r²SCAN+rVV10 run on SnAg2BaSe2S2 (space group C2) finished: volume = 26 Å³ per atom
PBEsol run on InCuAgSc (space group F-43m) finished: volume = 17 Å³ per atom
r2SCAN run on Pd2B (space group Pnnm) finished: volume = 13 Å³ per atom; vs measured: volume = 12.47 Å³/atom (diffraction)
EAM (force field) run on Ni4CoFe (space group C2/m) finished: volume = 11 Å³ per atom
r2SCAN run on IrN2 (space group P21/c) finished: volume = 9 Å³ per atom
r2SCAN run on Ga3AgSr2Ge4 (space group P-4m2) finished: volume = 22 Å³ per atom
vdW-DF3-opt1 run on C15 Pt2Na (space group Fd-3m) finished: volume = 18 Å³ per atom; vs measured: volume = 17.45 Å³/atom (diffraction)
HSEsol run on GaCo6Mn5 (space group Cmmm) (remark: doubtful: the cell isn't fully relaxed) finished: volume = 13 Å³ per atom
r2SCAN run on Heusler Pd2MnAl (space group Fm-3m) finished: volume = 15 Å³ per atom
PBEsol run on Au4NiMg2 (space group I4/mmm) finished: volume = 17 Å³ per atom
HSE06 run on ordered Ge0.5Si4.5C (space group Pmm2), +1.6% uniaxial deformation along [100] finished: volume = 17 Å³ per atom
PBEsol run on AgCuIn2Se4 (space group I-42m) finished: volume = 26 Å³ per atom
r²SCAN+rVV10 run on GdSeBr (space group Pmmn) finished: volume = 31 Å³ per atom
r²SCAN+U run on Mo4Fe5Mg3O16 (space group P-1) finished: volume = 11 Å³ per atom
r2SCAN run on Pb3Cl4Br2 (space group P-3m1) finished: volume = 30 Å³ per atom
r²SCAN+rVV10 run on Hg2Se (space group C2/c) finished: volume = 27 Å³ per atom
PBEsol run on AuBa2N (space group R3m) finished: volume = 27 Å³ per atom
r²SCAN+D3(BJ) run on ZrPtSe2Te2 (space group Cm) finished: volume = 26 Å³ per atom
r2SCAN run on Ag8Pd4Ca (space group I4/mmm) finished: volume = 18 Å³ per atom
PBEsol run on Mo2W (space group Cmme) finished: volume = 15 Å³ per atom
r2SCAN run on Al2GaIrSc3Ge2 (space group Amm2) finished: volume = 17 Å³ per atom
PET-OMat-S (machine-learned potential) run on GaNaTe2 (space group P-4m2), biaxially strained by +0.5% in the (001) plane finished: volume = 36 Å³ per atom
HSE06 run on Pt3Ir5 (space group P4/mmm), at p = 7.5 GPa finished: volume = 14 Å³ per atom
r2SCAN run on BaGeO3 (space group P-1) finished: volume = 17 Å³ per atom